Calculated properties

Formula & Symmetry & System & Method & Result & experimental value \\
\hline
LaInGeS4 & P21 & - & r2SCAN+rVV10 & stiffness matrix element C$_{46}$ 0.3 GPa & - \\
Hf$_2$InC MAX phase & P6$_3$/mmc & - & B3LYP & θ$_{Debye}$ 368 K & Debye temperature = 330 K (211 MAX phase, calorimetric) \\
As2SO6 & P21212 & electrons & r2SCAN+SOC & 900 K Seebeck coefficient when doped to 1e+18 carriers per cubic centimeter -816 μV K⁻¹; 900 K Seebeck coefficient when doped to 1e+19 carriers per cubic centimeter -618 μV K⁻¹; 900 K Seebeck coefficient when doped to 1e+20 carriers per cubic centimeter -420 μV K⁻¹; 900 K Seebeck coefficient when doped to 1e+21 carriers per cubic centimeter -229 μV K⁻¹ & - \\
BaSr$_2$(BO$_3$)$_2$ & C2/m & - & r²SCAN & EFG V$_{zz}$ (Ba) -26.3 ×10²¹ V/m²; asymmetry parameter of the electric field gradient at Ba 0.46; unsigned quadrupole coupling constant (QCC) of Ba 150 MHz; highest ν$_{NQR}$(Ba) 77.7 MHz; EFG V$_{zz}$ (Sr) 6.29 ×10²¹ V/m²; asymmetry parameter of the electric field gradient at Sr 0.02 & - \\
TaCo$_3$Zn$_2$ & Cmmm & - & r²SCAN & rigidity modulus 93.6 GPa; E-modulus 237 GPa; Poisson's ratio 0.26; mass density 10.8 g/cm³; bulk modulus (K) 168 GPa; A^U 0.62 & - \\
Fm-3m Pt(110) on Pm-3m LaSn3(110) & - & - & r2SCAN+rVV10 & ideal work of separation 3.82 J/m2; shortest interatomic distance across the interface 2.63 Å; interfacial contact potential 1.33 eV & - \\
rhombohedral BaTiO3 & R3m & - & r²SCAN & lattice parameter a 5.677 Å; c lattice constant 6.981 Å; mass density 5.962 g/cm³; average distance from each atom to its closest neighbor 2.067 Å; smallest first-neighbour distance of oxygen 1.888 Å; maximum first-shell O–neighbour separation r$_{max}$ 1.888 Å & a = 5.656, c = 6.953 Å (diffraction); BaTiO3 (tetragonal, P4mm): density = 6.02 g/cm³ (calculated from crystal structure) \\
CaZn$_2$ & Imma & - & rVV10 & E$_f$ -0.34 eV per atom & formation enthalpy = -22.5 kcal/mol, or -0.325 eV/atom (298 K) \\
Ca$_2$RuPtSn$_4$ & Amm2 & - & r²SCAN & interband ε$_2$ at 0.5 eV 54; interband ε$_2$ at 0.75 eV 33; interband ε$_2$ at 1 eV 21; interband ε$_2$ at 1.25 eV 24; interband ε$_2$ at 1.5 eV 18; interband ε$_2$ at 2 eV 15 & - \\
ScPt2Zn2Ga2 & R-3m & - & r²SCAN & product of resistivity and electron mean free path along the least favourable axis 25.5 ×10⁻¹⁶ Ω m² & - \\
TlNpSe$_2$F & P2$_1$/m & - & r2SCAN+rVV10 & E$_f$ -1.81 eV per atom & - \\
BaAu$_2$In & R-3m & - & r²SCAN & density of electronic states at ε$_F$ 0.49 per eV per atom & - \\